Computed values

## Al17C18CoZr36 (Amm2, No. 38)
r2SCAN meta-GGA results
remark: the magnetic order is undecided
largest site-resolved magnetic moment: 1.69 μB
Js: 0.01 T
modulus of the electron spin polarization P(EF): 1 %

## Ag2HfS3 (C2/m, No. 12)
r2SCAN meta-GGA results
atomic volume: 19.9 Å^3/atom
expt.: Ag2HfS3 (Cmce): volume = 20.21 Å³/atom (diffraction)

## BaPd2As2 (P4/nmm)
r2SCAN meta-GGA results
resistivity–mean free path product along the worst axis: 126 ×10⁻¹⁶ Ω m²

## La8Cu2Ag (C2/m), -0.8% biaxial strain in the (010) plane
DFT (PBEsol) results
theoretical band gap Eg: 0.00 eV

## AlSe, isolated sheet, +1% biaxial strain in its plane
DFT (PBEsol) results
theoretical band gap Eg: 1.92 eV

## kukharenkoite-(La) (Ba2C3FLaO9)
r2SCAN meta-GGA results
enthalpy of formation: -2.64 eV/atom

## Ag2PuBr6 (P21/c)
r2SCAN+rVV10 results
energy separation between the spin-up and spin-down valence band maxima: 0.12 eV
energy separation between the spin-up and spin-down conduction band minima: 1.40 eV

## Ag2AsNi2O6 (C2/m, No. 12)
r2SCAN+U results
magnetization M: 0.27 μB/atom

## Rh7In3 (C2/m)
r2SCAN meta-GGA results
resistivity–mean free path product along the worst axis: 18.2 ×10⁻¹⁶ Ω m²

## baddeleyite-type HfO2, Ba replacing Hf next to F replacing O (BaHf–FO)
PBE0 results
remark: the host may rearrange around Ba_Hf–F_O(+1); the host may rearrange around Ba_Hf(0)
binding energy (Ba_Hf⁰ + F_O⁺¹ → (Ba_Hf–F_O)⁺¹, positive if bound): 0.65 eV

## SrIn2P2(10-10) on an InP(110) substrate
r2SCAN+rVV10 with HSE06 band edges results
valence-band edge of the film above that of the substrate: 1.44 eV
conduction-band edge of the film above that of the substrate: 1.06 eV

## Rh5Zn6 (Immm, No. 71)
r2SCAN meta-GGA results
spectral width of the indefinite-permittivity range: 0.00 eV
mean interband ε″ (800–2500 nm): 32

## O4RuSr (I4_1/a, No. 88), bands: r2scan
r2SCAN meta-GGA results
bandwidth W of the frontier d manifold: 0.80 eV
largest transfer integral within the frontier d-band manifold: 0.067 eV
energy spread of the frontier d-orbital levels: 0.11 eV

## AgGa2Sr8 (Cm, No. 8)
r2SCAN meta-GGA results
plasma frequency ωp: 1.36 eV
vF,rms: 2.18 ×10⁵ m/s
ρ0λ product: 62.8 ×10⁻¹⁶ Ω m²
ωp,min: 1.28 eV
maximum plasma frequency: 1.44 eV
resistivity scaling figure of merit ρλ for the best axis: 55.3 ×10⁻¹⁶ Ω m²

## FeGe3Mn2 (Cmmm, No. 65)
DFT-LDA results
remark: without LO-TO splitting
highest-frequency Γ mode without LO–TO splitting: 331 1/cm

## K2InSn2Cl7 (Imm2)
r2SCAN+rVV10 results
electron band mass: 0.41 m_0